First-principles data

KLi₆BiO₆ (space group #166) by r²SCAN -> isochoric heat capacity CV at T = 50 K 29 J/(mol K), isochoric heat capacity CV at T = 100 K 81 J/(mol K), isochoric heat capacity CV at T = 200 K 195 J/(mol K), isochoric heat capacity CV at T = 298 K 259 J/(mol K), isochoric heat capacity CV at T = 600 K 322 J/(mol K), isochoric heat capacity CV at T = 1000 K 339 J/(mol K)
Fe₃Ni₇Pd₂ (space group #12) by r²SCAN -> formation energy relative to the convex hull 119 meV atom⁻¹, cohesive energy per atom 4.58 eV/atom, density of states at the Fermi energy 0.87 per eV per atom, bare electronic specific heat coefficient γ 24.6 mJ/(mol K²), density 9.33 g/cm^3
Pa (space group #225) by r²SCAN -> formation energy relative to the convex hull 32 meV atom⁻¹, cohesive energy per atom 6.34 eV/atom, density of states at the Fermi energy 1.51 per eV per atom, bare electronic specific heat coefficient γ 3.57 mJ/(mol K²), density 15.28 g/cm^3, energy of formation including the spin-orbit interaction 0.031 eV/atom [expt.: Pa (I4/mmm): cohesive energy = 563 kJ/mol (standard enthalpy of atomization), Sommerfeld coefficient = 5 mJ/(mol K²) (single crystal, small sample calorimetry); Pa (tetragonal, I4/mmm): density = 15.4 g/cm³ (298 K)]
Ag5Sb4 (space group I4/mmm) by r²SCAN -> formation energy relative to the convex hull 145 meV atom⁻¹, cohesive energy per atom 2.58 eV/atom, density of states at the Fermi energy 0.29 per eV per atom, bare electronic specific heat coefficient γ 6.21 mJ/(mol K²), density 8.63 g/cm^3, energy of formation including the spin-orbit interaction 0.147 eV/atom
MgGa14Sn (space group Amm2) by r²SCAN -> formation energy relative to the convex hull 131 meV atom⁻¹, cohesive energy per atom 2.69 eV/atom, density of states at the Fermi energy 0.38 per eV per atom, bare electronic specific heat coefficient γ 14.2 mJ/(mol K²), density 6.02 g/cm^3, energy of formation including the spin-orbit interaction 0.101 eV/atom
A15 Nb3Al (space group Pm-3n) by PBEsol+DMFT -> γel 20.844 mJ/(mol K²) [expt.: Sommerfeld coefficient = 31.808 mJ/(mol K²) (solid-state reacted high-purity powder, not annealed)]
HfTa2Ir9 (space group P4/mmm) by r²SCAN -> formation energy relative to the convex hull 0.0 meV atom⁻¹, cohesive energy per atom 8.00 eV/atom, density of states at the Fermi energy 0.40 per eV per atom, bare electronic specific heat coefficient γ 11.3 mJ/(mol K²), density 20.98 g/cm^3, energy of formation including the spin-orbit interaction -0.792 eV/atom
Ba₂Gd₂Co₄O₁₁ (space group #10) by r2SCAN+U -> formation energy relative to the convex hull 54 meV atom⁻¹, density of states at the Fermi energy 0.10 per eV per atom, bare electronic specific heat coefficient γ 4.8 mJ/(mol K²), density 7.14 g/cm^3
Mg₂RhSn₂ (space group #12) by r²SCAN -> formation energy relative to the convex hull 63 meV atom⁻¹, cohesive energy per atom 3.41 eV/atom, density of states at the Fermi energy 0.37 per eV per atom, bare electronic specific heat coefficient γ 4.30 mJ/(mol K²), density 6.03 g/cm^3, energy of formation including the spin-orbit interaction -0.330 eV/atom
TiV₂O₇ (space group #205) by r²SCAN -> isochoric heat capacity CV at T = 50 K 33 J/(mol K), isochoric heat capacity CV at T = 100 K 82 J/(mol K), isochoric heat capacity CV at T = 200 K 148 J/(mol K), isochoric heat capacity CV at T = 298 K 183 J/(mol K), isochoric heat capacity CV at T = 600 K 225 J/(mol K), isochoric heat capacity CV at T = 1000 K 240 J/(mol K)
ZnO (space group #186) by r²SCAN -> vibrational entropy at 50 K 3.6 J/(mol K), vibrational entropy at 100 K 12.4 J/(mol K), vibrational entropy at 200 K 29.6 J/(mol K), vibrational entropy at 298 K 44.2 J/(mol K), vibrational entropy at 600 K 74.8 J/(mol K), vibrational entropy at 1000 K 99.4 J/(mol K) [expt.: ZnO (wurtzite, P63mc): standard entropy = 43.9 J/(mol K)]
non-crystalline 71SiO₂·19.4K₂O·9.7B₂O₃ by r2SCAN+rVV10 (remark: a learned potential made the glass) -> vibrational entropy at 300 K 2.16 k_B per atom, zero point energy EZP 95.1 meV atom⁻¹
Ba₂Mn₂Bi₂O (space group #194) by r2SCAN+rVV10 -> vibrational entropy at 50 K 49.7 J/(mol K), vibrational entropy at 100 K 121.8 J/(mol K), vibrational entropy at 200 K 221.2 J/(mol K), vibrational entropy at 298 K 285.6 J/(mol K), vibrational entropy at 600 K 403.9 J/(mol K), vibrational entropy at 1000 K 492.1 J/(mol K)
YSn₅ (space group #65) by r²SCAN -> formation energy relative to the convex hull 159 meV atom⁻¹, cohesive energy per atom 3.56 eV/atom, density of states at the Fermi energy 0.54 per eV per atom, bare electronic specific heat coefficient γ 7.62 mJ/(mol K²), density 7.08 g/cm^3, energy of formation including the spin-orbit interaction -0.158 eV/atom
Ni₃CuGe₂ (space group #74) by r²SCAN -> formation energy relative to the convex hull 111 meV atom⁻¹, cohesive energy per atom 4.38 eV/atom, density of states at the Fermi energy 0.45 per eV per atom, bare electronic specific heat coefficient γ 6.36 mJ/(mol K²), density 8.97 g/cm^3
CrVO₄-III by harmonic phonons in HSE06 (as a correction to r2SCAN's, with PBEsol+U's Born charges) -> S_vib (298 K, HSE06) 90.6 J/(mol K), HSE06 harmonic constant-volume heat capacity CV at 298 K 103.8 J/(mol K), high-to-low edge ratio of the lowest-lying vibrational band gap with the HSE06 hybrid functional (1 for a gapless spectrum) 1.17, maximum HSE06 phonon frequency at Γ (no NAC) 988 cm^-1, HSE06 most negative phonon frequency (0 if no imaginary modes) 0 cm^-1, lowest HSE06 optical phonon frequency at Γ (negative if imaginary) 170 cm^-1 [expt.: highest zone-centre phonon = 930 cm⁻¹ (powder, Raman spectroscopy)]
B2 SmTl by r²SCAN -> isochoric heat capacity CV at T = 50 K 34.4 J/(mol K), isochoric heat capacity CV at T = 100 K 44.8 J/(mol K), isochoric heat capacity CV at T = 200 K 48.6 J/(mol K), isochoric heat capacity CV at T = 298 K 49.2 J/(mol K), isochoric heat capacity CV at T = 600 K 49.8 J/(mol K), isochoric heat capacity CV at T = 1000 K 49.8 J/(mol K)
Mg₂Cu₅Ga₄ (space group #69) by r²SCAN -> formation energy relative to the convex hull 103 meV atom⁻¹, cohesive energy per atom 3.21 eV/atom, density of states at the Fermi energy 0.27 per eV per atom, bare electronic specific heat coefficient γ 6.9 mJ/(mol K²), density 6.16 g/cm^3
HfNbAu (space group #129), (1 0 0) slab, d_slab = 5.1 Å by PBEsol+DMFT -> γel 8.979 mJ/(mol K²)
FeCrTeO₆ (space group #102) by r2SCAN+U, quasi-harmonic to first order, at constant pressure, with the electrons' part, if any -> isobaric heat capacity Cp at 300 K from r2SCAN with a Hubbard U correction 162.0 J/(mol K)
Ta₂NbCr (space group #123) by r²SCAN -> formation energy relative to the convex hull 89 meV atom⁻¹, cohesive energy per atom 6.37 eV/atom, density of states at the Fermi energy 1.11 per eV per atom, bare electronic specific heat coefficient γ 10.48 mJ/(mol K²), density 12.82 g/cm^3, energy of formation including the spin-orbit interaction 0.075 eV/atom
HfWCo (space group #74) by a learned potential, quasi-harmonic to first order, at constant pressure, without any electrons' part, on a structure that the potential relaxed and DFT didn't -> MLIP-predicted specific heat at constant pressure at 300 K 72.0 J/(mol K)
SnNi₃ (space group #139) by PBEsol+DMFT -> γel 11.044 mJ/(mol K²) [expt.: SnNi3 (P63/mmc): Sommerfeld coefficient = 9 mJ/(mol K²) (from the heat capacity, on a polycrystal)]
ScNbSn (space group P4/nmm) by PBEsol+DMFT -> γel 9.507 mJ/(mol K²)
PdAuTeO6 (space group C2/c) by r²SCAN -> vibrational entropy at 50 K 14.4 J/(mol K), vibrational entropy at 100 K 46.8 J/(mol K), vibrational entropy at 200 K 114.3 J/(mol K), vibrational entropy at 298 K 174.6 J/(mol K), vibrational entropy at 600 K 307.8 J/(mol K), vibrational entropy at 1000 K 417.6 J/(mol K)
Lu₆WO₁₂ (space group #148) by r²SCAN -> vibrational entropy at 50 K 38 J/(mol K), vibrational entropy at 100 K 122 J/(mol K), vibrational entropy at 200 K 285 J/(mol K), vibrational entropy at 298 K 420 J/(mol K), vibrational entropy at 600 K 709 J/(mol K), vibrational entropy at 1000 K 940 J/(mol K)
Zn₂SiO₄ (space group #122) by PBEsol, quasi-harmonic to first order, at constant pressure, with the electrons' part, if any -> PBEsol specific heat at constant pressure at 300 K 125.3 J/(mol K) [expt.: Zn2SiO4 (willemite, R-3): heat capacity = 123.3 J/(mol K) (298 K)]
Sc₆AuAl₅ (space group #65) by r²SCAN -> formation energy relative to the convex hull 41 meV atom⁻¹, cohesive energy per atom 4.31 eV/atom, density of states at the Fermi energy 0.52 per eV per atom, bare electronic specific heat coefficient γ 14.6 mJ/(mol K²), density 4.30 g/cm^3, energy of formation including the spin-orbit interaction -0.516 eV/atom
GdB₃O₆ (space group #15) by r²SCAN -> isochoric heat capacity CV at T = 50 K 20 J/(mol K), isochoric heat capacity CV at T = 100 K 55 J/(mol K), isochoric heat capacity CV at T = 200 K 105 J/(mol K), isochoric heat capacity CV at T = 298 K 141 J/(mol K), isochoric heat capacity CV at T = 600 K 202 J/(mol K), isochoric heat capacity CV at T = 1000 K 229 J/(mol K)
VRhPd₂ (space group #59) by r²SCAN -> formation energy relative to the convex hull 60 meV atom⁻¹, cohesive energy per atom 4.84 eV/atom, density of states at the Fermi energy 0.57 per eV per atom, bare electronic specific heat coefficient γ 5.32 mJ/(mol K²), density 10.83 g/cm^3
Y₂AgZn₃Al₄ (space group #115) by r²SCAN -> formation energy relative to the convex hull 35 meV atom⁻¹, cohesive energy per atom 3.40 eV/atom, density of states at the Fermi energy 0.33 per eV per atom, bare electronic specific heat coefficient γ 7.7 mJ/(mol K²), density 5.26 g/cm^3
Ti₅Ga₂C₃ (space group #166) by PBEsol+DMFT -> γel 8.10 mJ/(mol K²)